First-principles data

We ran r2SCAN+SOC on bismuth gallium selenide (BiGaSe3) (Ama2, no. 40) (remark: The undoped crystal's own electrons and holes change the coefficient by 10 μV/K or more up to 10¹⁸ per cm³ at 900 K, and the second set's often at heavier doping and lower temperature too. Those values hang on the gap, and on giving electrons and holes the same relaxation time. r2SCAN usually makes a gap too narrow. HSE06 gives these bands a gap of 1.48 eV) and found that its undoped a-axis Seebeck coefficient at 900 K is -27 μV/K, its b-axis Seebeck coefficient αb (undoped, T = 600 K) is -828 μV/K, its b-axis Seebeck coefficient αb (undoped, T = 900 K) is -540 μV/K, its thermopower S (undoped, c direction, 600 K) is -346 μV/K and its thermopower S (undoped, c direction, 900 K) is -218 μV/K.
We ran PET-MAD-S 1.6 (machine-learned potential) on intermetallic HfFeIrIn (F-43m, no. 216) and found that its softest optical mode frequency at q = 0 (negative if unstable) is 162.2 cm⁻¹.
When intermetallic TaV4W (F-43m, no. 216) is calculated with HSE06 hybrid DFT, the softest optical mode frequency at q = 0 (negative if unstable) is 167.5 cm⁻¹.
When HfWRu (I4/mmm) is calculated with r2SCAN meta-GGA, the net spin moment is 0.00 μB per atom.
We ran r2SCAN meta-GGA on intermetallic MgHfPt2 (P4/mmm, no. 123) and found that its g(EF) is 0.45 per eV per atom.
When a P self-interstitial (P_i) in In4As3P (P-43m, no. 215) is calculated with HSE06 hybrid DFT, the ε(+1/0) − Ev is 0.65 eV and the donor ionization energy (+1/0) is 0.00 eV.
When Hg2GeSiAs4 (I-4) (+1% uniaxial strain along [001]) is calculated with PET-OMat-S (machine-learned potential), the softest optical mode frequency at q = 0 (negative if unstable) is 23.29 cm⁻¹.
We ran r2SCAN+rVV10 with HSE06 band edges on In vacancy in Ba3InSe4Br (I4/mcm) (in the growth that favours it most) and found that its formation energy (charge -3, Fermi level at VBM) is 6.37 eV.
We ran r2SCAN meta-GGA on Mg5PdAu2Sn2 (P4/mbm) and found that its D(EF) with spin-orbit interaction is 0.30 per eV per atom.
When P on O's site in Sr3(BO3)P (P63/mmc) (in the growth that favours it most) is calculated with r2SCAN with HSE06 band edges (remark: further charges may be stable), the formation energy (charge +3, Fermi level at VBM) is 0.12 eV, the formation energy (charge +2, Fermi level at VBM) is 0.65 eV, the formation energy (charge +1, Fermi level at VBM) is 0.96 eV, the formation energy (charge 0, Fermi level at VBM) is 2.68 eV and the formation energy (charge -1, Fermi level at VBM) is 4.27 eV.
Experimentally, CaCo3Ti4O12 (Im-3) has an ordered moment of 3.76 μB (for Co, 1.6 K, neutron powder diffraction). We ran r2SCAN+U on calcium cobalt titanium oxide (CaCo3Ti4O12) (Im-3, no. 204) (remark: the magnetic order is undecided) and found that its maximum on-site magnetic moment is 2.56 μ_B, its saturation magnetic polarisation Js is 0.51 T and its lowest energy among non-FM spin configurations, referenced to FM is 0.0 meV per magnetic atom.
We ran SG4 on strontium zinc aluminum silicide (SrZn2AlSi) (I4mm, no. 107) and found that its average DOS within approximately ±0.2 eV of the Fermi level is 0.232 states/eV per atom.
We ran r2SCAN+U on GaGeMoO6 (P4_2nm, no. 102) and found that its K/G is 1.89, its speed of sound (longitudinal) is 8.31 km/s, its transverse sound velocity is 4.63 km/s, its average elastic wave velocity vm is 5.15 km/s, its TD is 709 K and its minimum lattice thermal conductivity is 2.1 W/mK.
When intermetallic Ti2CoZn2 (I4/mmm, no. 139) is calculated with r2SCAN meta-GGA, the electron occupation of the 3d subshell per titanium atom is 3.1, the occupied Ti 3d band center relative to the Fermi level is -1.82 eV, the electron occupation of the 3d subshell per cobalt atom is 7.8, the occupied Co 3d band center relative to the Fermi level is -2.55 eV, the electron occupation of the 3d subshell per zinc atom is 10 and the occupied Zn 3d band center relative to the Fermi level is -7.64 eV.
We ran vdW-DF2 on GeC (P63/mmc) (-3.6% uniaxial strain along [0001], other dimensions held) and found that its softest optical mode frequency at q = 0 (negative if unstable) is 39.24 cm⁻¹.
We ran r2SCAN meta-GGA on lanthanum nickel silver phosphide (LaNiAgP2) (P4/nmm, no. 129) and found that its real relative permittivity (n² − k²) at 633 nm is 6.4 and its imaginary part of the dielectric function at 633 nm is 13.